Simulation summary

In the lab, BaSn3 (P63/mmc) shows a volume of 30.93 Å³/atom (120 K, diffraction). GGA-PBE predicts that BaSn3 (Pm-3m) has a volume of 31 Å³ per atom. GGA-PBE predicts that Ca2ZnAlGe2 (P-6m2) has a density of 3.85 g/cm³, an energy above competing phases of 44 meV/atom, a cohesive energy of 3.11 eV/atom and a states at Fermi level of 0.49 per eV per atom. In experiments on AgTaO3 (perovskite type), the density is 9.244 g/cm³ (X-ray cell volume). r2SCAN meta-GGA predicts that AgTaO3 (R-3c) has a density of 9.23 g/cm³, an energy above competing phases of -1 meV/atom and a cohesive energy of 6.10 eV/atom. GGA-PBEsol predicts that MoSi3C4 (P3m1) (remark: doubtful: the average over energy may be far from the value at the Fermi level itself, and can even change the other way) has a density of states within about 0.4 eV of the Fermi level of 0.311 states/eV per atom. PET-MAD gives MgCl2 (P4_2/mnm) (temperature: 300) a lattice thermal conductivity in its best direction at 300 K by the Boltzmann equation in a learned potential of 4.97 W/(m K), a lattice thermal conductivity in its worst direction at 300 K by the Boltzmann equation in a learned potential of 3.22 W/(m K), a ratio of the best direction's lattice thermal conductivity to the worst's at 300 K by the Boltzmann equation in a learned potential of 1.54, a mean lattice thermal conductivity with one isotope of each element at 300 K by the Boltzmann equation in a learned potential of 3.89 W/(m K), a mean width of the phonons, as a share of their frequency, at 300 K by the Boltzmann equation in a learned potential of 3.1 % and a free path beyond which half of the heat is carried at 300 K by the Boltzmann equation in a learned potential of 7.3 nm. r2SCAN meta-GGA gives LiSrSb (Pnma) a static dielectric constant of 17. r2SCAN meta-GGA predicts that Fe5Co4Ga (P4/mmm) has a formation energy of -0.2 eV per atom. r2SCAN meta-GGA gives AgCuAl (F-43m) a phonon-limited resistivity at 300 K of 6 μΩ cm. rev-vdW-DF2 gives BeICl (Cmmm) a formation energy of -1.1 eV per atom. r2SCAN meta-GGA predicts that NiPd2Be3 (P4/mmm) has a phonon-limited resistivity at 300 K of 8 μΩ cm. Measurements on LaB2C2 (P4/mbm) find a volume of 11.55 Å³/atom (diffraction). a learned potential, at 300 K with vibrations, on a structure that the potential relaxed and DFT didn't predicts that LaB2C2 (P4/mbm) has a volume at 300 K with vibrations by a learned potential of 11.54 Å³ per atom. r²SCAN+rVV10 predicts that KSnCl3 (P-31m) has a theoretical least direct gap of 3.58 eV. As measured, Si2Te3 (hexagonal, P-31c) has a density of 4.5 g/cm³. r²SCAN+rVV10 predicts that Si2Te3 (C2/m) has a density of 4.24 g/cm³ and a cohesive energy of 3.49 eV/atom. Experimentally, ZnTe (F-43m) at ambient pressure has a Poisson's ratio of 0.31 and a longitudinal speed of sound of 3.8 km/s (298 K). GGA-PBEsol gives wurtzite ZnTe (at 1.5 gigapascals) an elastic constant C13 of 33.46 GPa, an elastic constant C33 of 108.2 GPa, an elastic constant C44 of 19.16 GPa, a Poisson's ratio (Hill average) of 0.316, a longitudinal speed of sound in a polycrystal of 3.875 km/s and a transverse speed of sound in a polycrystal of 2.008 km/s. HSE06+D3 predicts that ordered In0.5Al0.5Cl2 (I4_1/a) has a theoretical least direct gap of 5.11 eV, a density of 2.57 g/cm³ and an energy above competing phases of 17 meV/atom. r2SCAN meta-GGA predicts that CdCu2S2 (I4/mmm) has a mean distance to the nearest neighbour of 2.507 Å, a lattice constant a of 3.609 Å, a lattice constant c of 12.74 Å and a mean distance from the Cd site to its 8 nearest neighbours of 3.033 Å.